[HSE06 hybrid DFT] Ti2O3 (titanium(III) oxide) [P-1]: calculated Eg = 1.69 eV [measured: Ti2O3 (corundum, R-3c): band gap 0.1 eV (earlier experiment)]
[r2SCAN+rVV10] La6BiSb5 [C2/m]: elastic constant C11 = 98.0 GPa, elastic constant C12 = 29.1 GPa, elastic constant C13 = 42.3 GPa, elastic constant C22 = 98.1 GPa, elastic constant C23 = 42.4 GPa, elastic constant C33 = 84.6 GPa